C16H20Mo6N6O22Zn (space group P-1) | r2SCAN+rVV10 | Zn 3d orbital occupancy per atom: 9.9 | centroid of the occupied Zn 3d PDOS (E_VBM = 0): -3.77 eV | Mo 4d orbital occupancy per atom: 3.4 | centroid of the occupied Mo 4d PDOS (E_VBM = 0): -4.12 eV | C 2p orbital occupancy per atom: 2.8 | centroid of the occupied C 2p PDOS (E_VBM = 0): -4.65 eV
a-Si36.36N18.18O45.45 (at.%), carbon interstitial defect (C_i), mean over sites | HSE06 (remark: this method failed its lab check in oxides; a learned potential made the glass; HSE06 spreads holes too much in silica) | transition level ε(1-/2-) measured from the VBM: 4.66 eV | transition level ε(1-/2-) measured down from the CBM: 0.80 eV | transition level ε(2+/0) measured from the VBM: 1.37 eV | transition level ε(2+/0) measured down from the CBM: 4.08 eV
CdHgSTe (space group R3m), -1.2% biaxial strain in the (10-10) plane | Stillinger-Weber (force field) | softest optical mode frequency at q = 0 (negative if unstable): 32.40 cm^-1
arsenopyrite-type rhodium diphosphide (space group P21/c) | r2SCAN | largest ωLO among the polar modes: 462 cm^-1
CdMg4S4Se (space group R3m) | PBEsol | average electron effective mass: 0.21 m0
K2Bi(IO3)5 (space group Aem2) | r2SCAN | hole effective mass along c: 1.7 m0 | hole mass along the b-axis: 2.7 m0 | effective mass of holes in the a direction: 7.0 m0
YMgO (space group Cmce) | r2SCAN | elongation of the Wulff shape: 1.02 | degree of flatness of the equilibrium particle shape: 1.16 | Wulff-averaged surface energy: 0.84 J/m² | formation energy of a 5 nm nanoparticle: -1.981 eV atom⁻¹
HgZnTe2 (space group Pmn21) | HSE06+SOC | σ/τ (undoped, 600 K): 0.0020 ×10¹⁸ per Ω m s | σ/τ (undoped, 900 K): 0.039 ×10¹⁸ per Ω m s
Rb2KOBr (space group P4/mmm) | r2SCAN+rVV10 | E(VB) − E(VB−1): 0.00 eV
YTiNbIr2 (space group I-4m2) | PET-OMAD-S (machine-learned potential) (remark: without LO-TO splitting) | highest-frequency Γ mode without LO–TO splitting: 285 cm^-1
Ag4Au4In (space group I4/mmm) | r2SCAN | unscreened intraband plasma energy: 7.53 eV | smallest eigenvalue of the unscreened plasma frequency tensor: 7.44 eV | negative of the ratio of the real to the imaginary part of the permittivity at 633 nm: 3.2 | solar absorptance αs (opaque): 18 % | visible transmittance T_vis at a film thickness of 10 nm: 46 % | width of the hyperbolic frequency range: 0.00 eV
Ni5InSe8 (space group F-43m) | r2SCAN | Ni-3d N(EF) per eV per Ni atom: 0.43 | In-5s N(EF) per eV per In atom: 0.008 | In-5p N(EF) per eV per In atom: 0.030 | Se-4p N(EF) per eV per Se atom: 0.34
yttrium digermanate (space group P-1) | r2SCAN | average volume per atom: 13 A^3/atom; vs expt.: Y2Ge2O7 (P43212): volume = 13.01 Å³/atom (295 K, diffraction)
Ru3PtPdNi7 (space group Pmmm) | SevenNet-l3i5 (machine-learned potential) | B0: 232 GPa
Li2AgBr3 (space group Imm2) | r2SCAN+rVV10 | electron effective mass along a: 0.40 m0 | effective electron mass in the b direction: 0.40 m0 | conduction-band effective mass along c: 0.41 m0
Ba2ZnSi2O7 (space group C2/c), (010) surface, ending in 2 Ba over 2 O | r2SCAN | energy of occupied surface states above the valence band maximum: 0.16 eV | mean in-plane tensile surface stress: 0.1 N/m